With HSEsol, we obtain for pyrochlore neodymium zirconium oxide a Debye temperature (Θ_D) of 545 K. Experimentally, it has a Debye temperature of 514 K (pyrochlore, powder, calorimetric, heat capacity).
Calculations on Cs3SmU2S6 (space group C2/m) with r²SCAN+rVV10 yield an average volume per atom of 30.2 Å³ per atom.
With r2SCAN, we obtain for LaMg4Ru (space group No. 51) (remark: metallic, and in good metals electrons carry most of the heat) a Pugh's ratio B/G of 1.95, a speed of sound (longitudinal) of 4.34 km/s, a v_t of 2.39 km/s, an average elastic wave velocity v_m of 2.67 km/s, a Debye temperature (Θ_D) of 278 K and a minimum lattice contribution to the thermal conductivity of 0.62 W m⁻¹ K⁻¹.
With r²SCAN shifted to the HSE06 gap, we obtain for LiNbTeO6 (space group No. 146) a RI (long-wavelength limit) of 2.09, an electronic part of the relative permittivity (ε_el) of 4.38, a 589 nm refractive index of 2.16, a Δn (long-wavelength limit) of 0.010, a birefringence value (Δn) at λ = 589 nm of 0.013 and a constringence of 24.
Calculations on SrIrRhO6 (space group No. 162) with TASK yield a total magnetic moment per atom of 0.23 Bohr magnetons per atom.
Calculations on interstitial Sc in Sc2SeS2 (space group Immm) with r²SCAN with HSE06 band edges (remark: further charges may be stable) yield a number of unpaired electrons in the +3 charge state of 0.00, a number of unpaired electrons in the +2 charge state of 1 and a number of unpaired electrons in the +1 charge state of 2.
With PBEsol+SOC, we obtain for TiPtCoAl (space group No. 216) (remark: not the ground state) a total magnetic moment per atom of 0.41 Bohr magnetons per atom.
With r2SCAN, we obtain for SrCdAs2O7 (space group P-1) an average volume per atom of 13.7 Å³ per atom.
With r²SCAN+rVV10, we obtain for C17H17ClN2O3 (space group No. 2) an average volume per atom of 9.4 Å³ per atom.
With r²SCAN+SOC, we obtain for NiPd5Au2 (space group No. 55) a Ni orbital moment for magnetization along the b axis of 0.070 μ_B, an Au orbital moment for magnetization along the b axis of 0.011 μ_B, a nickel orbital moment m_orb for S ∥ c of 0.066 μ_B and a gold orbital moment m_orb for S ∥ c of 0.013 μ_B.
Calculations on a nearest-neighbor As_Ga–Be_Ga pair in zinc-blende gallium monoarsenide (space group No. 216) with r2SCAN yield a lowest energy found at a separation of 5.67 Å relative to the nearest-neighbor pair (charge state +1) of 0.13 eV.
With r2SCAN, we obtain for NiGaGe (space group No. 64) a density of 7.73 g/cm³, a ΔE vs. competing phases of 59 meV/atom, an atomization energy per atom of 4.03 eV/atom and an electronic DOS g(E_F) of 0.31 per eV per atom.
With HSE06, we obtain for Ag4CuBr5 (space group No. 160) an average volume per atom of 29.5 Å³ per atom.
Calculations on UC10O2N2H10Cl4 (space group No. 2) with HSE06 yield a calculated minimum direct band gap of 3.55 eV, a calculated band gap with SOC of 3.45 eV and a calculated minimum direct band gap with spin-orbit coupling of 3.50 eV.
With r²SCAN with HSE06 band edges, we obtain for the point defect N_O in rock-salt baria (in the growth that favours it most) an E_form (E_F at midgap) of 1.24 eV.
With r2SCAN, we obtain for La5Sn13 (space group Immm) a formation energy per atom of -0.61 eV/atom.
With r²SCANh, we obtain for C34H42N6NiS4 (space group No. 2) (at 1 GPa) a calculated minimum direct band gap of 1.213 eV.
With PET-OMat-S (machine-learned potential), we obtain for Sc2GaAlN4 (space group P2/m) a softest optical mode frequency at q = 0 (negative if unstable) of 133.6 cm^-1.
Calculations on a random alloy of In0.933Ru0.067Sb (space group F-43m) with r²SCAN+rVV10 yield an average volume per atom of 33.9 Å³ per atom.
With r2SCAN, we obtain for Cu5Si (space group Amm2) a bare plasma frequency ω_pl of 6.53 eV, an rms Fermi velocity ⟨v_F²⟩^(1/2) of 8.70 ×10⁵ m/s, a figure of merit ρ_0λ of 10.6 ×10⁻¹⁶ Ω m², a plasma frequency along the direction where it is lowest of 6.13 eV, a plasma frequency along the direction where it is highest of 7.19 eV and an electrical resistivity times electron mean free path (ρ·λ) for transport along the best axis of 9.02 ×10⁻¹⁶ Ω m².
Calculations on NaLi6CaCo10Al12 (space group No. 99) with r2SCAN yield a shear modulus of elasticity of 24 GPa and a Young modulus of 61 GPa.
Calculations on the (001) surface of Ba7MgMn4Fe4O24 (space group Cm) with r2SCAN yield a surface energy σ of 0.83 J/m2.
Calculations on p-type carriers in Zn3BeS4 (space group No. 160) with r²SCAN+SOC yield a Seebeck coefficient at 600 K and a carrier concentration of 1e+18 cm⁻³ of 638 uV/K, a Seebeck coefficient at 600 K and a carrier concentration of 1e+19 cm⁻³ of 441 uV/K, a Seebeck coefficient at 600 K and a carrier concentration of 1e+20 cm⁻³ of 248 uV/K and a Seebeck coefficient at 600 K and a carrier concentration of 1e+21 cm⁻³ of 97 uV/K.
Calculations on Zr4CN (space group Cmmm) with PET-OMAD-S (machine-learned potential) yield a softest optical mode frequency at q = 0 (negative if unstable) of 38.64 cm^-1.